We ran DFT-r2SCAN on Sc3ZrCu8 (P3m1) and found that its E_f is -0.20 eV/atom.
When LiAgPa2O6 (R3) is calculated with DFT-r2SCAN, the E_f is -3.04 eV/atom.
When Sr2PtAs3 (Fmmm, No. 69) is calculated with r²SCAN+rVV10, the E_f is -0.98 eV/atom.
When A15 triniobium aluminide (Pm-3n, No. 223) is calculated with PET-OMat (a learned potential that was trained on PBE), at its own relaxed structure and not DFT's, the E_f is -0.18 eV/atom. As measured, Nb3Al (Pm-3n) has a formation enthalpy of -77 kJ/mol, or -0.2 eV/atom (powder, 298 K, Knudsen effusion vapour pressure).
When PdIn6Sn2 (C2, No. 5) is calculated with r²SCAN+rVV10, the E_f is -0.12 eV/atom.
When CdZn3S3Se (R3m, No. 160) is calculated with SevenNet-l3i5 (machine-learned potential), the E_f is -0.73 eV/atom.
We ran DFT-r2SCAN on rubidium hexacyanocobaltate(III) (Rb3Co(CN)6) (P2_1/c, No. 14) and found that its E_f is -0.23 eV/atom.
We ran DFT-PBEsol on Nb4GaS8 (F-43m) and found that its E_f is -1.10 eV/atom.
We ran DFT-r2SCAN on Mg2Pd6BAs (P-1) and found that its E_f is -0.47 eV/atom.
We ran PET-OMat (a learned potential that was trained on PBE), at its own relaxed structure and not DFT's on Heusler Ru2MnGa (Fm-3m, No. 225) and found that its E_f is -0.23 eV/atom.
We ran DFT-r2SCAN on RbBa2IO6 (R-3, No. 148) and found that its E_f is -1.89 eV/atom.
We ran r²SCAN+rVV10 on Tl3SbS3 (R3m, No. 160) and found that its E_f is -0.43 eV/atom.
When Pa2CH2 (P-3m1) is calculated with DFT-r2SCAN, the E_f is -0.51 eV/atom.
When Cu2PdAl (F-43m, No. 216) is calculated with DFT-r2SCAN, the E_f is -0.39 eV/atom.
When Bi2MgSnO6 (R3, No. 146) is calculated with HSEsol, the E_f is -1.68 eV/atom.
We ran r²SCAN+U+rVV10 on BeTiCl4 (Cmcm, No. 63) and found that its E_f is -1.72 eV/atom.
When YRh2Sn (I4/mmm) is calculated with DFT-r2SCAN, the E_f is -0.82 eV/atom.
When Ba3SnO (P6_3/mmc, No. 194) is calculated with r²SCAN+rVV10, the E_f is -1.65 eV/atom.
We ran DFT-r2SCAN on Fe5Ni (P-3m1, No. 164) and found that its E_f is -0.04 eV/atom.
When CoNiSb (F-43m, No. 216) is calculated with DFT-r2SCAN, the E_f is 0.03 eV/atom.
We ran DFT-r2SCAN on MnIr5 (Cm, No. 8) and found that its E_f is -0.12 eV/atom.
We ran BLYP on NbAu2 (I4/mmm, No. 139) and found that its E_f is -0.14 eV/atom.
When SrMgCu2H6 (C2/c, No. 15) is calculated with DFT-r2SCAN, the E_f is -0.26 eV/atom.
When Ta12VO33 (C2) is calculated with DFT-r2SCAN, the E_f is -3.00 eV/atom.